thallium(I) dihydrogen phosphate (TlH₂PO₄) (space group P1̄); r²SCAN; electrons per atom (filled shells, P 3p): 1.1; band centre from the valence band top (filled shells, P 3p): -5.48 eV; electrons per atom (filled shells, O 2p): 5.0; band centre from the valence band top (filled shells, O 2p): -3.17 eV
FNaO₄SZn (space group C2/c), electron carriers; HSE06 + spin-orbit coupling; Seebeck coefficient at 300 K (doping 1e+18 per cm³): -406 μV/K; Seebeck coefficient at 300 K (doping 1e+19 per cm³): -215 μV/K; Seebeck coefficient at 300 K (doping 1e+20 per cm³): -69 μV/K
La₂N₃V (space group C2/c); r²SCAN; resistivity times mean free path along worst axis: 111 ×10⁻¹⁶ Ω m²
FeNi8 (space group I4/mmm), (100) surface, ending in 3 Ni over FeNi2; r²SCAN; work function: 4.44 eV
PtRu₂Ta₃ (space group Cmmm); r²SCAN; formation energy: -0.42 eV/atom
alpha-PbO2-type SnO2 (space group Pbcn); r²SCAN; computed band gap: 2.04 eV [measured: SnO2 (Pbcn): band gap 3.74 eV (film, optical transmission)]
La2B3C2 (space group P2/m); r²SCAN; states at the Fermi level per eV per atom of its element (La 5d): 0.63; states at the Fermi level per eV per atom of its element (La 4f): 0.085; states at the Fermi level per eV per atom of its element (B 2p): 0.22; states at the Fermi level per eV per atom of its element (C 2p): 0.16
Fe₅PtTi₆ (space group Cmmm); r²SCAN + spin-orbit coupling; orbital moments (spins along b, Pt): 0.038 μB
(101̄3)-oriented AlMn₃Ti₂ surface (space group P6₃/mmc), no spin; PBEsol; surface energy: 2.79 J/m2
F₆RhSr (space group P1̄); r²SCAN; nearest neighbours (Rh–F): 1.90 Å; nearest neighbours (Sr–F): 2.64 Å
hafnon (hafnium orthosilicate), defect pair of N incorporated on the O sublattice and H in an interstitial position (N_O–Hᵢ); PBE0; transition level above valence band (+2/0): 1.55 eV
NaPZn (space group P6̄m2); PBEsol; lowest optical phonon at the zone centre (negative if imaginary): 115.7 cm⁻¹
AlAs₄Ga₂In (space group Pmm2), +2.4% biaxial strain in the (100) plane; r²SCAN; lowest optical phonon at the zone centre (negative if imaginary): 57.83 cm⁻¹
C₁₈H₁₈BNO (space group P1̄); HSE06; computed least direct gap: 3.58 eV; computed band gap with spin-orbit coupling: 3.58 eV
Au₂Cd (space group Immm); PBEsol; density of states within about 0.2 eV of the Fermi level: 0.295 states/eV per atom; mean Fermi velocity: 12.81 10⁵ m/s; shear modulus (Hill average): 24.13 GPa; Young's modulus (Hill average): 68.34 GPa; Poisson's ratio (Hill average): 0.416; longitudinal speed of sound in a polycrystal: 3.263 km/s
O₁₂Rb₂TeW₃ (space group P31c), at 300 K; r²SCAN; median free path (heat carriers): 5.4 nm; median speed (heat carriers): 1.8 km/s; median lifetime (heat carriers): 3.3 ps
Gd₂La₆O₁₁ (space group P6₃mc); r²SCAN; formation energy: -3.53 eV/atom
AsBaLi₂P (space group I4mm); r²SCAN + spin-orbit coupling; valence spin splitting: 0.00 meV; conduction spin splitting: 0.00 meV
Br₅K₂Pr (space group Pnma), at 300 K; r²SCAN+rVV10; lattice thermal conductivity (a): 0.50 W/(m K); lattice thermal conductivity (b): 0.73 W/(m K); lattice thermal conductivity (c): 0.51 W/(m K)
Ca₂NpO₆Rb₃ (space group C2/m); r²SCAN; electron density of states mass: 6.7 m_e; effective density of conduction states at 300 K: 4.4e+20 per cm³; distance to the next conduction band of its spin: 0.03 eV; distance to the conduction bottom of the other spin: 0.50 eV; hole mass: 24 m_e; hole density of states mass: 11 m_e
GdO₉Ta₃ (space group C2/m), at 300 K; r²SCAN; lattice thermal conductivity: 4.6 W/(m K); isotopically pure lattice thermal conductivity: 4.6 W/(m K); lattice thermal conductivity in 100 nm grains: 3.4 W/(m K); lattice thermal diffusivity: 1.7 mm²/s; isochoric heat capacity: 2.67 MJ/(m³ K); heat capacity weighted anharmonic linewidth percent of frequency: 2.6
Br₂Cl₆K₂Mn₃ (space group R3̄m); HSE06; sizes of the largest moments within atomic spheres (Mn): 4.50 μB
Ba2La2NiTe2O12 (space group R-3); r²SCAN+U; elastic constant (C11): 212 GPa; elastic constant (C12): 84.0 GPa; elastic constant (C13): 61.1 GPa; elastic constant (C33): 157 GPa; elastic constant (C44): 50.5 GPa; elastic constant (C14): 13.1 GPa
Ba6ZrO8 (space group Fm-3m); HSE06; computed least direct gap: 4.00 eV
RbTe₃UZn (space group P2₁/m); r²SCAN+rVV10; quadrupole coupling size (Zn): 5.48 MHz; highest NQR line (Zn): 1.64 MHz
Lu₃N₄Sc₂ (space group R3̄m), no spin; r²SCAN; volume: 14.2 Å³/atom
C₈H₇N₃O₃S (space group P1̄); HSE06; computed least direct gap: 3.43 eV; computed band gap with spin-orbit coupling: 3.01 eV
In₃Sc₁₀Te₃ (space group P6̄2m); r²SCAN; resistivity times mean free path along worst axis: 67.1 ×10⁻¹⁶ Ω m²
FeSi2 (space group Fm-3m); r²SCAN; magnetic moment: 0.00 μB/atom
Ge₂S₃SnY₆ (space group C2/m); r²SCAN; elastic constant (C11): 153 GPa; elastic constant (C12): 34.1 GPa; elastic constant (C13): 23.8 GPa; elastic constant (C22): 118 GPa; elastic constant (C23): 62.3 GPa; elastic constant (C33): 129 GPa
ytterbium dibromide (YbBr₂) (space group Pnnm); r²SCAN; lattice thermal conductivity in its best direction at 300 K by the Boltzmann equation in r2SCAN: 1.15 W/(m K)
smithsonite (ZnCO3) (space group R-3c), Cl on O's site, in the growth that favours it most; r²SCAN with HSE06 band edges; formation energy with Fermi level at valence band top (charge +1): 0.37 eV; formation energy with Fermi level at valence band top (charge 0): 4.44 eV; formation energy with Fermi level at valence band top (charge -1): 8.16 eV